crystal & space group & theory & mean atomic volume [Å3/atom] & lab value \\
\hline
MgLi2SnTe4 & I-4 & rev-vdW-DF2 & 32.9 & - \\
monoclinic FeSbO$_{2}$F$_{2}$ & C2/c & r2SCAN+U & 13.3 & volume 13.15 Å³/atom (293 K, diffraction) \\
hexagonal ZnHfO$_{3}$ & P6$_{3}$mc & r2SCAN meta-GGA & 11.7 & - \\
cubic Rb$_{2}$Ni$_{2}$Cr$_{3}$O$_{12}$ & P2$_{1}$3 & r2SCAN+U & 14.4 & - \\